Calculated properties

Ba2CoWO6 in Fm-3m | BLYP | local spin moment on Co: 2.51 Bohr magnetons [lab value: ordered moment 2 μB (cubic double perovskite, rock-salt ordered, powder, for Co, 2 K, neutron diffraction)]